DFT results

crystal & space group & case & functional & remark & highest optical phonon frequency at Γ [cm-1] & experimental value \\
\hline
tetragonal Co4Ga3Ge & P4/mmm, no. 123 & - & r²SCAN & without LO-TO splitting & 252 & - \\
rhombohedral ClCsF2 & R-3m, no. 166 & - & r²SCAN+D4 & without LO-TO splitting & 453 & - \\
triclinic AlPS3Se & P1, no. 1 & - & r²SCAN & without LO-TO splitting & 539 & - \\
NbPtAl2 & P4/mmm & +1.5% uniaxial strain along [001], other dimensions held & r²SCAN & without LO-TO splitting & 333 & - \\
triclinic Er2(C2O4)(HPO3)2·4H2O & P-1, no. 2 & - & r²SCAN & without LO-TO splitting & 3689 & - \\
tetragonal AgI4Li2Na & I-42m, no. 121 & uniaxially strained by -4.5% along [110] & r²SCAN & without LO-TO splitting & 289 & - \\
tetragonal NbRh & P4/mmm, no. 123 & - & r²SCAN & has imaginary modes; without LO-TO splitting & 218 & - \\
CuAl2-type CuIn2 & - & - & vdW-DF-C09 & without LO-TO splitting & 180 & - \\
rhombohedral AsGa5P2Sb2 & R3m, no. 160 & - & PET-MAD-S 1.6 (machine-learned potential) & without LO-TO splitting & 368 & - \\
orthorhombic CaCuGaSr & Amm2, no. 38 & - & GGA-PBEsol & without LO-TO splitting & 201 & - \\
Mg3V4(PO4)6 & P-1 & - & r²SCAN+U & without LO-TO splitting & 1233 & - \\
tetragonal In2MgSe4 & P-42m, no. 111 & - & r²SCAN & without LO-TO splitting & 289 & - \\
delafossite AgInO2 & R-3m, no. 166 & - & LDA & without LO-TO splitting & 624 & highest zone-centre phonon = 614 cm⁻¹ (3-layer polytype, powder, Raman) \\
monoclinic Al3In4P6Sb & Cm, no. 8 & under +4.5% shear between [001] and [010] & PET-OMAD-S (machine-learned potential) & without LO-TO splitting & 422 & - \\
orthorhombic Mg3Se4Zn & Amm2, no. 38 & - & GGA-PBEsol & without LO-TO splitting & 309 & - \\
rhombohedral Ca2NbO6Sc & R-3, no. 148 & - & GGA-PBEsol & without LO-TO splitting & 802 & - \\
tetragonal MoNb4 & I4/m, no. 87 & +1% biaxial strain parallel to (001) & GGA-PBEsol & without LO-TO splitting & 224 & - \\
tetragonal CuNi6W & P4/mmm, no. 123 & - & PET-OMat-S (machine-learned potential) & without LO-TO splitting & 276 & - \\
hexagonal CuLaO2 & P63/mmc, no. 194 & - & GGA-PBEsol & without LO-TO splitting & 712 & CuLaO2 (3-layer polytype, R-3m): highest zone-centre phonon = 652 cm⁻¹ (powder, Raman) \\
tetragonal Mg2YZn4 & I4/mmm, no. 139 & - & PET-OMAD-S (machine-learned potential) & without LO-TO splitting & 394 & - \\
rock-salt BaO & Fm-3m, no. 225 & -1.2% biaxial strain parallel to (001) & LDA & without LO-TO splitting & 138 & unstrained BaO (Fm-3m): highest zone-centre phonon = 146 cm⁻¹ (infrared TO mode) \\
hexagonal BO9WY3 & P63, no. 173 & - & r²SCAN & without LO-TO splitting & 1344 & - \\
Ag5Li & Pmmm & - & r²SCAN & without LO-TO splitting & 303 & - \\
cubic Co3NiSi8 & Pm-3m, no. 221 & - & r²SCAN & without LO-TO splitting & 412 & - \\
GdZnSn2 & P4/nmm & - & r²SCAN & without LO-TO splitting & 169 & - \\
KNaTiF6 & P312 & +1% biaxial strain in the (10-10) plane & r²SCAN & without LO-TO splitting & 594 & - \\
Pb2ZnSSe2 & Imm2 & - & r²SCAN & without LO-TO splitting & 201 & - \\
rock-salt CaS & Fm-3m & - & BEEF-vdW & without LO-TO splitting & 206 & highest zone-centre phonon = 229 cm⁻¹ (single crystal, infrared reflection) \\
tetragonal Ag2GaInTe4 & I-42m, no. 121 & - & r²SCAN+rVV10 & without LO-TO splitting & 212 & - \\
rhombohedral BaLaNO & R3m, no. 160 & - & GGA-PBEsol & doubtful: the cell's symmetry or starting geometry may have kept it from a lower structure; without LO-TO splitting & 443 & - \\
trigonal AcNb2O8Rb3 & P-3m1, no. 164 & - & r²SCAN & has imaginary modes; without LO-TO splitting & 884 & - \\
rhombohedral C2Mo2V & R-3m, no. 166 & - & PET-OMat-S (machine-learned potential) & without LO-TO splitting & 657 & - \\